DFT results

[r²SCAN] pyrochlore calcium pyroantimonate: incompressibility = 164 GPa [experiment: Ca2Sb2O7 (Imma): bulk modulus 154.6 GPa (295 K, high-pressure X-ray diffraction to 9.23 GPa)]
[an optimally tuned hybrid with spin-orbit coupling] CsVO3 (cesium metavanadate) (Pbcm, no. 57), on the r2SCAN structure: calculated direct band gap = 5.73 eV
[r²SCAN] SbBO4 (I41/amd, no. 141): calculated spin-orbit-corrected direct band-gap energy = 2.44 eV
[r2SCAN+rVV10] RbTl2ScBr6 (R-3, no. 148): formation enthalpy = -1.55 eV atom⁻¹
[r2SCAN+rVV10 with HSE06 band edges] film of Mo5Si3 (110) on HfSe2 (0001) (remark: this method failed a lab check: a barrier's change between two metals on one substrate): n-type barrier height = 0.18 eV, p-type barrier height = 0.82 eV
[r²SCAN] YFe5B2 (Immm, no. 71): reflectivity at 450 nm = 56 %, reflectivity at 550 nm = 55 %, reflectivity at 633 nm = 57 %, reflectivity at 650 nm = 57 %
[r2SCAN+rVV10] MgMn3Se4 (Pmn21): electron effective mass = 5.50 m_0
[r²SCAN] BeAl2S4 (I-4, no. 82): minimum beryllium–sulfur bond distance d_min = 2.14 Å, minimum aluminum–sulfur bond distance d_min = 2.26 Å
[r²SCAN] Y2Rh3Ge (P63/mmc, no. 194): average QTAIM atomic volume of Y = 14.7 Å3, average QTAIM atomic volume of Rh = 20.1 Å3, average QTAIM atomic volume of Ge = 16.2 Å3
[r2SCAN+SOC] NaInP2S6 (Fdd2, no. 43): valence-band spin splitting = 19 meV, valence-band spin-splitting strength α_v = 0.17 eV Å, conduction-band spin splitting = 0.00 meV
[r²SCAN] Ga2SbTe2Se2 (Cm, no. 8) (remark: doubtful: the cell and its end members may not have kept one structure): mixing energy relative to Ga2SbSe4 and Ga2SbTe4 in the I4/m structure = 9.799 meV atom⁻¹
[r2SCAN+rVV10] Cs2RbAsTe3 (C2/c, no. 15), (021) surface: surface energy γ = 0.30 J m-2
[a dielectric-dependent hybrid+SOC] β-(InxGa1−x)2O3 (x = 0.125)/β-Al0.75In0.5Ga0.75O3 heterojunction on a (010) β-Al0.75In0.5Ga0.75O3 substrate: ΔE_c (β-Al0.75In0.5Ga0.75O3 relative to β-In0.25Ga1.75O3) = 0.238 eV, calculated energy gap of β-In0.25Ga1.75O3 = 4.74 eV, calculated energy gap of β-Al0.75In0.5Ga0.75O3 = 4.95 eV
[r²SCAN] SrZr4(PO4)6 (R-3, no. 148), (0001) surface, Zr termination above 3 O, from the bulk band edges: surface electron affinity (EA) = 3.44 eV
[r2SCAN+rVV10] NiCo3Se8 (C2/m): ρλ figure of merit along the worst transport axis = 27.3 ×10⁻¹⁶ Ω m²
[r²SCAN] NiAlAsSe (R3m, no. 160), on the lattice of ZnAlAsSe (remark: doubtful): magnetization M = 0.44 μB per atom